Computed values

Q: What does HSE06+D3 give for CrB-type NbB?
A: The length of lattice vector a is 3.240 angstrom, the b lattice parameter is 8.600 angstrom and the lattice constant c is 3.122 angstrom.
When NbB (Cmcm) is measured, a = 3.298, b = 8.724, c = 3.166 Å (diffraction, on the paper's own axes).

Task: estimate the DFT (r2SCAN) result for AlGa₆La (P4/mmm, No. 123) (uniaxial strain ε = +3% along [110]).
Answer: length of lattice vector a 4.680 angstrom, lattice constant c 7.317 angstrom, calculated density 6.064 g/cc, ⟨dNN⟩ 2.655 angstrom, min. Al–1NN distance 2.674 angstrom and longest Al bond length in the first coordination shell 2.674 angstrom

Q: What does revPBE+D3 give for Mn5Si3-type Zr5Si3 (P63/mcm)?
A: The length of lattice vector a is 7.879 angstrom and the lattice constant c is 5.462 angstrom.
When it is measured, a = 7.885 Å (hexagonal).

Task: estimate the DFT (r2SCAN) result for zinc-blende GaN (F-43m).
Answer: length of lattice vector a 4.506 angstrom, calculated density 6.077 g/cc, ⟨dNN⟩ 1.951 angstrom and average distance d_avg from Ga to the 4 nearest atoms 1.951 angstrom
When GaN (F-43m) is measured, a = 4.52 Å (cubic, 300 K) and the density is 6.095 g/cm³ (zincblende).